Computed values

| Compound | Symmetry | Case | Functional | Remark | Theoretical band gap E_g [eV] | observed |
|---|---|---|---|---|---|---|
| Ti-Pd compound TiPd₂ | I4/mmm | uniaxially strained by -3% along [001] | r2SCAN | - | 0.00 | - |
| Hg2Ge2AsP3 | C2 | - | HSE06 | - | 0.49 | - |
| PrLuSe₃ (praseodymium lutetium selenide) | Cmcm | - | r2SCAN0 | 4f levels left out | 2.02 | band gap 1.56 eV (powder, diffuse reflectance) |
| Cs₂K₃NpO₆ (cesium potassium neptunium oxide) | C2/m | - | r2SCAN | - | 1.58 | - |
| YCuAsO | P4/nmm | - | HSE06 | - | 0.00 | - |
| Na3In3RuO8 | R-3m | - | HSE06 | - | 2.10 | - |
| MgCdSi2P4 | I-4 | - | r2SCANh | - | 2.19 | - |
| ScAlO₃ (scandium aluminum oxide) | Pm3̄m | - | HSE06 | - | 2.87 | - |
| RbLiCmO3 | Cmcm | - | HSE06 | - | 0.69 | - |
| ScIn₂GaN₄ (scandium indium gallium nitride) | C2/m | +1.5% (010) biaxial strain | HSE06 | - | 1.80 | - |
| Rb₄GeWSe₆ | P1 | - | r2SCAN+rVV10 | - | 1.15 | - |
| CaPb₂I₆ (calcium lead iodide) | C2/m | - | r2SCAN+rVV10 | - | 2.93 | - |
| SrHfO₃ (strontium hafnium oxide) | Cmcm | -1.5% (001) biaxial strain | HSE06 | - | 4.65 | unstrained SrHfO3 (cubic perovskite, Pm-3m): band gap 6.1 eV |
| In2Ga2AsSb3 | Pmm2 | - | HSE06 | - | 0.21 | - |
| Y₂Pt₂NiPdIn₂ | P3m1 | 1:1 superlattice | MN12-SX | - | 0.00 | - |
| SrAgZnSi₂ (strontium silver zinc silicide) | I4̄m2 | (100) surface, 8.5-Å-thick slab | HSE03 | - | 0.00 | - |